First-principles data

compound	space group	system	functional	remark	calculated lowest direct bandgap [eV]	experiment
titanium orthosilicate	Cmmm, #65	-	HSEsol	-	2.538	-
InScAl₂N₄	R3̄m, #166	-	DFT-PBEsol	-	2.307	-
Li2O	Fm-3m	-	revPBE	-	5.101	-
B2NP	P3m1	+2% biaxial strain in the (11-20) plane	GW (G₀W₀@PBE)	-	1.535	-
MgAgAs-type ScAuSn	-	uniaxially strained by -1.5% along [001]	DFT-PBE	doubtful: the gap is so narrow that the bands may be crossed or inverted	1.234	-
MgZnO2	P4/mmm	+4.5% shear strain between [001] and [100]	HSE06@PBE	-	4.400	MgZnO2 (alloy, P63mc): band gap = 4.5 eV (film)
zinc blende cadmium(II) selenide	F4̄3m, #216	(111) biaxial strain, ε = +2.4%	PBE0@PBE	-	1.840	unstrained CdSe (zincblende, F-43m): band gap = 1.7 eV (300 K)
cubic lithium iodide	-	-	DFT (LDA)	-	4.476	band gap = 5.9 eV
chloromagnesite (anhydrous magnesium chloride)	-	freestanding sheet, 3-layer	HSE06@PBE	-	7.213	bulk MgCl2 (R-3m): band gap = 9.2 eV
anatase-type tin(IV) oxide	I4₁/amd, #141	-	DFT-HSE06	-	3.719	SnO2 (rutile, P42/mnm): band gap = 3.7 eV
GaBP₂	P3m1, #156	-	LDA (VWN)	-	1.002	-
Sc₂S₂Se	I4̄m2, #119	(100) slab, 9.4 Å thin film	DFT-r2SCAN	-	0.308	-
O3-NaRhO2	R-3m	-	DFT-PBEsol	-	1.360	band gap = 1.8 eV (298 K, UV-vis diffuse reflectance)
fluorite-type ruthenia	-	-	DFT-PBE	-	1.103	-
KLi2Sb	Fm-3m	-	PBE0@PBE	-	2.965	-
α-KHF2	I4/mcm	at 8 GPa	HSE06@PBE	-	10.25	-
delafossite copper aluminum dioxide	R3̄m, #166	-	HSE03	-	3.783	-
fluorite-type MgF2	Fm-3m	at 4 GPa	PBE0	-	10.44	MgF2 (P42/mnm) at ambient pressure: band gap = 12.4 eV (reflectance)
KTaO3	Pm-3m	-0.75% biaxial strain in the (001) plane	WC	-	2.758	unstrained KTaO3 (Pm-3m): smallest direct gap = 4.35 eV (single crystal, spectroscopic ellipsometry)
rock-salt BaTe	Fm-3m	at 3 GPa	HSE06@PBE	-	2.362	-
Pb₄S₂SeTe	Cmmm, #65	-	r2SCAN0	-	1.300	-
Ruddlesden-Popper distrontium titanate	I4/mmm, #139	uniaxially strained by -0.5% along [001]	PBE0	-	4.409	-
YGaN₂	P3m1, #156	-3% equibiaxial strain in (0001), other strain components zero	HSE06@PBE	-	2.789	-
NaMgAs	P4/nmm, #129	(001) biaxial strain, ε = -1%	HSE06@PBE	-	1.779	-
RbO₃Cl	R3m, #160	-	DFT-PBEsol	-	5.131	-
scheelite-type barium tungsten oxide	-	-	HSE06@PBE	-	6.503	-
HfGeO4	Cmmm	-	DFT-PBEsol	-	1.439	-
B3 beryllium monosulfide	-	at 12 gigapascals	HSE06@PBE	-	6.809	-
rhombohedral barium metatitanate	-	+1.5% equibiaxial strain in (0001), other strain components zero	DFT-PBE	-	2.922	unstrained BaTiO3 (tetragonal, P4mm): smallest direct gap = 3.05 eV (single crystal, 298 K, from k^2 extrapolation, optical absorption edge)
TiSi₃C₄	P4̄m2, #115	(001) biaxial strain, ε = -1%	HSEsol	-	2.152	-
SiMoN2Cl4	Amm2	-	HSE06@PBE	-	3.180	-
WSeTe	-	freestanding sheet	HSE06@PBE	-	2.097	-